With r²SCAN+U, we obtain for BaSrFeWO₆ (space group Cm) a total magnetic moment per atom of 0.00 μB/atom.
With PET-OMAD-S (machine-learned potential), we obtain for Cd₂AsI (space group I-42d) (at the lattice parameters of Cd₂AsBr) a lowest zone-center optical phonon frequency (negative if imaginary) of 12.51 cm⁻¹.
With r²SCAN+U, we obtain for GdNiO₃ (space group R-3c) a real part ε1 of the complex permittivity for 633 nm light of 2.0 and an imaginary dielectric function ε2(633 nm) of 4.7.
Calculations on DyAl₂Si₂ (space group P-3m1) with DFT (r2SCAN) yield a worst-axis ρ0λ of 103 ×10⁻¹⁶ Ω m².
Calculations on HfTi5 (space group Immm) with DFT (r2SCAN) yield a shear modulus of 63.1 GPa, a Young's modulus (Y) of 157 GPa, a Poisson ratio (ν) of 0.25, a mass density of 6.35 g/cm3, an incompressibility K of 103 GPa and an elastic anisotropy (universal index) of 0.15.
Calculations on electrons in vacancy-ordered double perovskite Cs2PtBr6 (space group Fm-3m) with HSE06+SOC yield a Seebeck coefficient at 900 K and a carrier concentration of 1e+18 cm⁻³ of -651 μV K⁻¹, a Seebeck coefficient at 900 K and a carrier concentration of 1e+19 cm⁻³ of -453 μV K⁻¹, a Seebeck coefficient at 900 K and a carrier concentration of 1e+20 cm⁻³ of -259 μV K⁻¹ and a Seebeck coefficient at 900 K and a carrier concentration of 1e+21 cm⁻³ of -87 μV K⁻¹.
With hybrid DFT (HSE06), we obtain for B19 TiPd (space group Pmma) (-1% uniaxial strain along [001]) a cell volume per atom of 15.3 Å³ per atom. When unstrained TiPd (Pm-3m) is measured, the volume is 16.08 Å³/atom (diffraction).
Calculations on Zr₆Zn₂₃ (space group Fm-3m) with DFT (r2SCAN) yield a 4d-projected local density of states at the Fermi level per eV per zirconium atom of 1.41 and a 3d-projected local density of states at the Fermi level per eV per zinc atom of 0.011.
Calculations on NaTl₂InCl₆ (space group P2₁/c) with r²SCAN+rVV10 yield a zz component of the Na electric-field-gradient tensor in its principal axis system of -0.11 ×10²¹ V/m², a (Vxx − Vyy)/Vzz at the Na site of 0.12, a size of the Na NMR quadrupolar coupling CQ of 0.275 MHz, a frequency of the uppermost Na NQR line of 0.138 MHz, a zz component of the Tl electric-field-gradient tensor in its principal axis system of -3.54 ×10²¹ V/m² and a (Vxx − Vyy)/Vzz at the Tl site of 0.93.
With hybrid DFT (HSE06), we obtain for K₆HgO₂ (space group P-31m) a calculated Eg^SOC of 0.00 eV.
With DFT (r2SCAN), we obtain for Cu₂GaAl₂ (space group Pmmn) a N(EF) of 0.17 per eV per atom.
With r²SCAN+SOC, we obtain for Rb₄HgAs₂ (space group R-3m) an electronic band gap at the r2SCAN+SOC level of 0.96 eV.